At the DFT (r2SCAN) level, AlSi2P [I-42d] shows a shear modulus of 54 GPa and a Young's modulus of 132 GPa. At the DFT (r2SCAN) level, intermetallic La2Pd4Al3Sn [P-4m2] shows a shear modulus of 23.1 GPa, a Young's modulus of 64.7 GPa, a Poisson ratio of 0.40, a density of 7.34 g/cm³, a hydrostatic bulk modulus of 104 GPa and a universal anisotropy index of 1.1. At the DFT (r2SCAN) level, intermetallic Ti4TaPt5 [P4/mmm] shows a shear modulus of 105 GPa, a Young's modulus of 271 GPa, a Poisson ratio of 0.30, a density of 14.4 g/cm³, a hydrostatic bulk modulus of 221 GPa and a universal anisotropy index of 0.93. At the DFT (r2SCAN) level, D022-TiGa3 [I4/mmm] shows a shear modulus of 84 GPa and a Young's modulus of 202 GPa. At the r²SCAN+rVV10 level, NbS2 [R-3m] shows a shear modulus of 23.8 GPa, a Young's modulus of 61.0 GPa, a Poisson ratio of 0.28, a density of 4.35 g/cm³, a hydrostatic bulk modulus of 38.6 GPa and a universal anisotropy index of 8.4. In experiments on NbS2 (3-layer polytype, R3m), the bulk modulus is 57 GPa (powder X-ray diffraction in a diamond anvil cell to 14 GPa). In experiments on NbS2 (phase not stated), the density is 4.4 g/cm³. According to r²SCAN+rVV10, β-MnS has a shear modulus of 17 GPa and a Young's modulus of 47 GPa. According to DFT (r2SCAN), intermetallic Y4CoZn3 [P4/mmm] has a shear modulus of 38.2 GPa, a Young's modulus of 96.3 GPa, a Poisson ratio of 0.26, a density of 5.79 g/cm³, a hydrostatic bulk modulus of 67.1 GPa and a universal anisotropy index of 0.35. According to r²SCAN+U, barium cobalt oxide (BaCo2O4) [Pmmn] has a shear modulus of 56.7 GPa, a Young's modulus of 151 GPa, a Poisson ratio of 0.33, a density of 6.14 g/cm³, a hydrostatic bulk modulus of 149 GPa and a universal anisotropy index of 4.0. According to r²SCAN+rVV10, AuAsO2 [C2] has a shear modulus of 19.3 GPa, a Young's modulus of 50.3 GPa, a Poisson ratio of 0.30, a density of 7.34 g/cm³, a hydrostatic bulk modulus of 35.4 GPa and a universal anisotropy index of 2.3. According to DFT (r2SCAN), Sc2Mo [C2/m] has a shear modulus of 43.0 GPa, a Young's modulus of 110 GPa, a Poisson ratio of 0.27, a density of 4.87 g/cm³, a hydrostatic bulk modulus of 80.3 GPa and a universal anisotropy index of 0.54. At the DFT (r2SCAN) level, intermetallic Co5Zn [P-62m] shows a shear modulus of 85.8 GPa, a Young's modulus of 225 GPa, a Poisson ratio of 0.31, a density of 9.04 g/cm³, a hydrostatic bulk modulus of 198 GPa and a universal anisotropy index of 0.28. According to DFT (r2SCAN), CuY2Ge4O12 [P-1] has a shear modulus of 43.2 GPa, a Young's modulus of 114 GPa, a Poisson ratio of 0.31, a density of 4.79 g/cm³, a hydrostatic bulk modulus of 93.0 GPa and a universal anisotropy index of 1.1.